{"compound": "zinc-blende CdTe", "space_group": "F-43m", "system": "+1.5% biaxial strain in the (001) plane", "method": "r2SCAN meta-GGA", "total energy per atom referenced to zero strain [meV per atom]": 1.687, "average in-plane normal stress (+ tensile, − compressive) [GPa]": 0.564}
{"compound": "orthorhombic intermetallic CaZnAl", "space_group": "Pnma, No. 62", "method": "r2SCAN meta-GGA", "ρ [g/cm^3]": 3.42, "energy relative to competing phases [meV per atom]": 1, "crystal binding energy relative to isolated atoms [eV/atom]": 2.72, "N(EF) [per eV per atom]": 0.46}
{"compound": "Hf3Ge", "space_group": "Pm-3n", "method": "GGA-PBEsol", "mean density of states in a window of roughly ±0.2 eV centred on EF [states/eV per atom]": 1.140, "Hill shear modulus [GPa]": 49.57, "polycrystalline Young's modulus (Hill) [GPa]": 131.2, "C11 [GPa]": 243.6, "C12 [GPa]": 63.77, "C44 [GPa]": 32.52}
{"compound": "hexagonal Li3Sb", "space_group": "P63/mmc, No. 194", "method": "r2SCAN meta-GGA", "formation energy from the elements [eV/atom]": -0.74}
{"compound": "Rb2TiAs2", "space_group": "Ibam", "system": "gap: HSE06, wavelength: 589, thickness: 500", "method": "r2SCAN+rVV10", "calculated Kane energy at the minimum direct band gap [eV]": 0.00}
{"compound": "tetragonal barium gold fluoride (BaAuF)", "space_group": "P4/nmm, No. 129", "method": "r2SCAN+rVV10", "formation energy from the elements [eV/atom]": -2.38}
{"compound": "Y2C", "space_group": "R-3m", "system": "+4.5% biaxial strain in the (0001) plane, other dimensions held", "method": "r2SCAN meta-GGA", "bulk resistivity × MFP, basal plane [10⁻¹⁶ Ω m²]": 21.80, "ρ × λ parallel to the c axis [10⁻¹⁶ Ω m²]": 101.6, "total energy per atom referenced to zero strain [meV per atom]": 54.48, "average in-plane normal stress (+ tensile, − compressive) [GPa]": 7.697}
{"compound": "PdCrF6", "space_group": "P-1", "method": "r2SCAN+U", "ρ [g/cm^3]": 4.72}
{"compound": "monoclinic calcium carbide (Ca2C)", "space_group": "C2/m, No. 12", "method": "anisotropic Eliashberg theory in PBEsol", "Tc obtained by solving the anisotropic Eliashberg equations [K]": 0.0}
{"compound": "rhombohedral Gd8O5N4H2", "space_group": "R-3m, No. 166", "method": "r2SCAN meta-GGA", "largest atom-resolved magnetic moment [μB]": 6.89, "magnetization [T]": 0.00, "magnetic energy difference ΔE = E_other − EFM (lowest-energy other order) [meV per magnetic atom]": -2}
{"compound": "LaCoBeSi2", "space_group": "I-4m2", "method": "r2SCAN meta-GGA", "ρ [g/cm^3]": 5.41, "crystal binding energy relative to isolated atoms [eV/atom]": 4.89, "N(EF) [per eV per atom]": 0.374}
{"compound": "cubic cadmium oxide (CdO)", "space_group": "Fm-3m, No. 225", "system": "at 6 GPa", "method": "GGA-PBE", "mean density of states in a window of roughly ±0.2 eV centred on EF [states/eV per atom]": 0.033}
{"compound": "trigonal TiTeSe", "space_group": "P3m1, No. 156", "method": "r2SCAN+D4", "ρ [g/cm^3]": 5.50, "energy relative to competing phases [meV per atom]": 7, "N(EF) [per eV per atom]": 0.37, "experiment": "TiTeSe (CdI2 type, P-3m1): density = 5.79 g/cm³ (X-ray diffraction)"}
{"compound": "Al5P2As3", "space_group": "R3m", "method": "MACE-MPA-0+D3(BJ) (machine-learned potential)", "bulk modulus [GPa]": 93}
{"compound": "monoclinic LaAsTe", "space_group": "P21/m, No. 11", "method": "r2SCAN+D4", "As-75 NQR line position [MHz]": 127.6}
{"compound": "LiCoGeF8", "space_group": "P-1", "method": "r2SCAN+U", "volume per atom [Å^3/atom]": 11.9}
{"compound": "rhombohedral Sc3Ni6SiB2", "space_group": "R-3m, No. 166", "method": "r2SCAN meta-GGA", "volume per atom [Å^3/atom]": 12.0}
{"compound": "bcc Na", "method": "GGA-PBEsol", "bulk modulus [GPa]": 8, "experiment": "bulk modulus = 6.8 GPa (bcc, 298 K)"}
{"compound": "alpha-Pa", "system": "no spin", "method": "r2SCAN meta-GGA", "ρ [g/cm^3]": 15.67, "crystal binding energy relative to isolated atoms [eV/atom]": 6.37, "N(EF) [per eV per atom]": 2.156, "experiment": "Pa (I4/mmm): density = 15.4 g/cm³ (293 K, given as specific gravity), cohesive energy = 570 kJ/mol (enthalpy of atomisation)"}
{"compound": "face-centered cubic Zr", "method": "MEAM (force field)", "energy relative to hcp [meV per atom]": 54.64}
{"compound": "monoclinic potassium tin selenide (K2Sn2Se5)", "space_group": "C2/c, No. 15", "system": "-1% biaxial strain in the (010) plane", "method": "PBE0@PBE", "calculated direct band gap [eV]": 2.524}
{"compound": "perovskite BaZrS3", "space_group": "Pnma", "method": "HSE06 hybrid DFT", "calculated Eg^dir [eV]": 1.80, "experiment": "band gap = 1.78 eV (powder, diffuse reflectance)"}
{"compound": "orthorhombic NaBP2O7", "space_group": "Pcca, No. 54", "method": "r2SCAN+rVV10", "static dielectric constant": 4.2}
{"compound": "tetragonal cesium iron fluoride (CsFe2F7)", "space_group": "P4/mmm, No. 123", "method": "r2SCAN+U", "ρ [g/cm^3]": 3.96, "energy relative to competing phases [meV per atom]": 4}